Within PBEsol, L21 AlCu₂Sc (constrained to the ScCu₂Ga lattice) is found to have a bulk modulus of 126 GPa.

TiCuAl (P3m1) was studied in EAM (force field), where its softest optical mode frequency at q = 0 (negative if unstable) equals 97.44 cm⁻¹.

Zn₂BaF₆ (P3̄1m) was studied in r2SCAN, where its net magnetization equals 0.00 Bohr magnetons per atom.

Within PW91, rock-salt ScN (Fm-3m) (+1.5% biaxial strain in the (001) plane) is found to have a cell volume per atom of 11.8 Å³ per atom. Experimentally, unstrained ScN (Fm-3m) has a volume of 10.94 Å³/atom (diffraction).

Be₂LiAs₂ (P3̄m1) was studied in r2SCAN, where its net magnetization equals 0.00 Bohr magnetons per atom.

Within r2SCAN+rVV10, Ga₂TlF₇ (C2/m) is found to have a crystal density of 5.66 g cm⁻³ and an atomization energy per atom of 4.21 eV atom⁻¹.

AlInP₂ (P4̄m2) was studied in LDA, where its computed E_g (direct) equals 1.655 eV. In the lab, Al0.5In0.5P (alloy, F-43m) shows a smallest direct gap of 2.69 eV (film, 5 K).

MoTaBa₂O₆ (Fm3̄m) was studied in r2SCANh, where its saturation magnetisation μ_0M_s equals 0.00 T.

YKS₂ (R3̄m) was studied in LDA, where its elastic modulus C33 equals 84.78 GPa, its elastic modulus C44 equals 33.93 GPa, its ν_VRH equals 0.239, its polycrystalline longitudinal sound velocity equals 5.402 km s⁻¹, its aggregate shear-wave velocity V_S equals 3.162 km s⁻¹ and its elastic Debye temperature θ_D equals 361.9 K.

Within r2SCAN, MnNaHO (Cc) is found to have a crystal density of 3.29 g cm⁻³ and an atomization energy per atom of 3.43 eV atom⁻¹.

Within PET-OMat-S+D3(BJ) (machine-learned potential), a 2D sheet of BiSbSe₃ (R3m) (number of layers: 1) is found to have a cleaving energy of 0.37 J/m^2.

antimony(III) oxychloride (P2₁/m) was studied in HSE06, where its computed minimum vertical gap between the valence and conduction bands equals 3.24 eV.

Within PET-OMat-S+D3(BJ) (machine-learned potential), CuPt-ordered AlGaAs₂ (R3m) (+1.5% strain along the [0001] axis, no transverse cell relaxation) (remark: without LO-TO splitting) is found to have a top zone-centre optical mode of 354 cm⁻¹.

lithium aluminum disulfide (P4₁2₁2) was studied in r2SCAN, where its E_f equals -1.44 eV atom⁻¹.

Within WC, Zr_Sc in Al₃ScO₆ (R3) (1/4 substitution) is found to have a net spin magnetization integrated over the cell of 1 Bohr magnetons and a maximum spin magnetic moment on a single atom of 0.383 Bohr magnetons.

Sn₂Cu₃Co₃ (Pmm2) was studied in MACE-MPA-0 (machine-learned potential), where its softest optical mode frequency at q = 0 (negative if unstable) equals 82.39 cm⁻¹.

Within r2SCAN+U, PdNiF₄ (Cmmm) is found to have a crystal density of 5.30 g cm⁻³ and an energy above the convex hull of competing phases of 20 meV/atom.

Within r2SCAN+U, Cr₂MnO₇ (R3̄) is found to have a net magnetization of 0.00 Bohr magnetons per atom.

GaScN₂ (R3̄m) was studied in PBEsol on HSE06 bands+SOC (remark: doubtful), where its electron mobility averaged over all directions at 300 K equals 274.3 cm²/(V s), its electron mobility perpendicular to the c axis at 300 K equals 265.3 cm²/(V s), its 300 K electron mobility along the crystallographic c-axis equals 292.3 cm²/(V s), its μ_h (300 K, directional average) equals 114.8 cm²/(V s), its hole mobility perpendicular to the c axis at 300 K equals 53.86 cm²/(V s) and its hole mobility μ_h along [001] at 300 K equals 236.8 cm²/(V s).

Within r2SCAN, strontium lithium hydride (P3̄m1) is found to have an E_f of -0.60 eV atom⁻¹.

Within r2SCAN+U+rVV10, FeMnSr₂O₄ (I4̄2m) is found to have an E_f of -2.38 eV atom⁻¹.

Within PBE, HfSiC₂ (P6₃mc) (biaxially strained by +0.8% in the (0001) plane) is found to have an elastic strain energy of 1.340 meV/atom and a ⟨σ_∥⟩ (tension positive) of 2.514 GPa.

CrSr₃N₄ (Pbca) was studied in HSE06, where its computed VBM–CBM gap equals 2.55 eV.

Neutral Hᵢ in Al₂CTe (R3m) (supercell of 64 atoms) was studied in PBEsol, where its largest displacement magnitude among host-lattice atoms equals 0.796 Å.